First-principles data

We ran DFT-r2SCAN on Al2GeSe (I-42d, #122) (at 600 kelvin) and found that its cubic force at classical thermal amplitudes (% of harmonic) is 25, its 4ph percentage of the scattering rate of heat-carrying modes is 18 and its percentage of lattice thermal conductivity from wave-like tunnelling is 3.
When monoclinic alite (Ca3SiO5) (Cm, #8) is calculated with DFT-r2SCAN, the average volume per atom is 13 Å3/atom. In experiments on it, the volume is 13.36 Å³/atom (diffraction).
We ran DFT-HSE06 on zinc blende MgTe and found that its magnetic moment is 0.0 μ_B/atom.
When VPt2Al (Fm-3m) is calculated with PET-OMat-S (machine-learned potential), the lowest Γ-point phonon frequency excluding acoustic modes (imaginary reported as negative) is -27.66 cm^-1.